In the lab, Cu (Fm-3m) shows a volume of 11.81 Å³/atom (diffraction). PW91 predicts that Cu in Fm-3m has a volume of 12 Å³/atom.
r2SCAN gives orthorhombic RbKVO<sub>3</sub> in #63 (remark: the magnetic order is undecided) a largest atomic moment of 0.75 μB, a magnetisation of 0.11 T and a lead of parallel spins over the best other order of 0.0 meV per magnetic atom.
PBE predicts that B2 IrAl (at 5 GPa) has a theoretical band gap of 0.0 eV.
HSE06 gives trigonal KSrCl<sub>3</sub> in #156 a theoretical least direct gap of 6.24 eV, a density of 2.47 g/cm³ and an energy above competing phases of 64 meV/atom.
Measurements on unstrained HfB2 (P6/mmm) find a volume of 9.90 Å³/atom (diffraction). PBE gives AlB2-type HfB2 in P6/mmm (-0.8% uniaxial strain along [0001]) a volume of 10 Å³/atom.
r2SCAN gives monoclinic Ni<sub>4</sub>ZnP<sub>3</sub> in #6 a net magnetic moment of 0.0 μB/atom.
In experiments on WS2 (3R, R3m) at ambient pressure, the optical gap is 2.07 eV. HSE06@PBE predicts that rhombohedral tungsten disulfide (at 0.5 GPa) has a theoretical band gap of 1.3 eV.
PET-MAD-S 1.6 (machine-learned potential) gives hexagonal magnesium diboride a lowest optical phonon at the zone centre (negative if imaginary) of 325.6 cm⁻¹.
r2SCAN gives TmIr in Pm-3m a density of 15.87 g/cm³ and a states at Fermi level of 0.25 per eV per atom.
In the lab, RuAl (Pm-3m) shows a bulk modulus of 208 GPa. PBEsol predicts that B2 ruthenium aluminide has a bulk modulus of 220 GPa.
r2SCAN, from the optical spectrum predicts that MgAl2 in I41/amd has a plasma energy of the free electrons of 8.90 eV.
r2SCAN+rVV10 gives K2VCl4F2 in C2/m a density of 2.57 g/cm³, an energy above competing phases of -14 meV/atom and a cohesive energy of 3.91 eV/atom.